Task: estimate the r2SCAN+rVV10 with HSE06 band edges result for a Mg2PN3(100) (Cmc21)/AlSb(110) (F-43m) junction.
Answer: valence offset (film less substrate) -1.64 eV and conduction offset (film less substrate) 1.95 eV

Q: What does r2SCAN, for the best-conducting or the mean polarisation give for Bi3IrO7 (Cmcm, #63) (remark: above a zero of ε1 at 1.24 eV that is too damped to count)?
A: The energy of the lowest plasmon for the best-conducting or the mean polarisation is 9.91 eV.

Task: estimate the HSE06 result for C5H4CdN10 (P-1, #2).
Answer: theoretical band gap 3.62 eV

Q: What does rigid-ion Morse (force field) give for Mg2SiO4 (Cmc21)?
A: The volume is 9.1 Å³ per atom.
In the lab, Mg2SiO4 (Pnma) shows a volume of 10.31 Å³/atom (77 K, diffraction).

Task: estimate the r²SCAN result for Y4ZrRh5 (P4/mmm).
Answer: colour CIELAB (L*) 71, colour CIELAB (a*) 6, colour CIELAB (b*) 11 and colour CIELAB (C*) 12

Q: What does LDA give for In4GeSb2Te (I-42m, #121)?
A: The volume is 32.7 Å³ per atom.

Q: What does PET-OMat-S (machine-learned potential) give for Al3InSb2Bi2 (Fmm2, #42)?
A: The transverse speed of sound in a polycrystal is 2.023 km/s and the elastic Debye temperature is 208.3 K.

Task: estimate the r²SCAN result for V3Zn3Al (P63/m, #176).
Answer: largest spin moment within a sphere 1.57 μB

Q: What does r²SCAN give for an isolated Cu solute atom in Ta2Ni21B6 (Fm-3m, #225) (remark: it replaces Ni; with a chemical potential of -0.09 eV for the replaced atom)?
A: The heat of solution from its element is -0.02 eV.

Q: What does r2SCAN shifted to the HSE06 gap give for SrSnB2S6 (R-3, #148)?
A: The refractive index at long wavelengths is 2.41, the electronic permittivity is 5.82, the refractive index at 589 nm is 2.77, the birefringence at long wavelengths is 0.402, the birefringence at 589 nm is 0.722 and the onset of direct absorption at 1 per μm is 2.18 eV.

Q: What does HSE06 give for Ca2LaAgF8 (I4/mmm)?
A: The theoretical band gap is 5.55 eV.

Task: estimate the PBEsol+SOC result for Mg3PtAu2 (P4/mmm, #123).
Answer: plasma energy 7.2 eV, root mean square Fermi speed 1.03 ×10⁶ m/s, states of both spins at Fermi level 0.31 per eV per atom, electron phonon coupling lambda 0.36, transport electron phonon coupling 0.41 and phonon energy below which half of the transport coupling lies 6.9 meV